{"formula": "stannite Cu₂ZnGeSe₄", "case": "(100) plane strained biaxially by -1%", "experimental value": "unstrained Cu2ZnGeSe4 (I-42m): volume = 21.73 Å³/atom (diffraction)", "xc": "r2SCAN", "average volume per atom [A^3/atom]": 22}
{"formula": "CuPt", "sg": "P4/nmm", "xc": "r2SCAN", "remark": "without LO-TO splitting", "top zone-centre optical mode [cm-1]": 243}
{"formula": "CuCdGaS3", "sg": "Cm", "case": "Cu on Cd's site, in the growth that favours it most", "xc": "r2SCAN with HSE06 band edges", "formation energy in the 0 charge state with the Fermi level at the valence band maximum [eV]": 0.02, "formation energy in the -1 charge state with the Fermi level at the valence band maximum [eV]": 0.65}
{"formula": "LaNiF₆", "sg": "P1̄, #2", "xc": "r2SCAN+U", "average volume per atom [A^3/atom]": 12}
{"formula": "Cs₂As₂O₅", "sg": "P1, #1", "xc": "r2SCAN shifted to the HSE06 gap", "static refractive index n(0)": 1.74, "ion-clamped dielectric constant": 3.01, "n at 589 nm": 1.76, "double refraction at long wavelengths": 0.083, "Δn(589 nm)": 0.092, "Abbe number (νd)": 38}
{"formula": "glassy ZTO (Sn:Zn = 74:26)", "xc": "r2SCAN+rVV10", "remark": "a learned potential made the glass", "high-frequency relative permittivity (ε∞)": 4.33, "ε_static": 15.4}
{"formula": "LiAlS₂", "sg": "P3̄m1, #164", "xc": "AM05", "calculated minimum direct band gap [eV]": 3.361}
{"formula": "BaSr3Au2", "sg": "C2/m", "xc": "r2SCAN", "calculated band-gap energy (incl. SOC) [eV]": 0.00}
{"formula": "ScCuSn", "sg": "F4̄3m, #216", "case": "(111) surface plane", "xc": "r2SCAN", "surface energy γ [J m⁻²]": 1.6}
{"formula": "K₃LiCr₂O₈", "sg": "P3̄m1, #164", "xc": "r2SCAN", "zz component of the Li electric-field-gradient tensor in its principal axis system [×10²¹ V/m²]": -0.048, "Li-site field-gradient asymmetry parameter": 0.00, "Li NQCC (absolute value) [MHz]": 0.046, "max. NQR freq. (Li) [MHz]": 0.023, "zz component of the Cr electric-field-gradient tensor in its principal axis system [×10²¹ V/m²]": -1.64, "Cr-site field-gradient asymmetry parameter": 0.00}
{"formula": "CaMg₆Zr", "sg": "P4/mmm, #123", "xc": "r2SCAN", "remark": "metallic, and in good metals electrons carry most of the heat", "Pugh's ductility index (B/G)": 1.66, "vl [km s⁻¹]": 5.61, "transverse sound velocity [km s⁻¹]": 3.24, "average sound velocity [km s⁻¹]": 3.60, "Debye temperature (ΘD) [K]": 370, "minimum lattice contribution to the thermal conductivity [W/(m·K)]": 0.80}
{"formula": "cubic SrTiO₃", "case": "zirconium incorporated on the strontium sublattice", "xc": "DD-RSH-CAM", "remark": "further charges may be stable; The perfect crystal gains by a distortion that a defect or a carrier set off in another calculation, so it is probably unstable at 0 K, and these numbers are for the undistorted form", "(2+/+) CTL above the VBM [eV]": 3.73}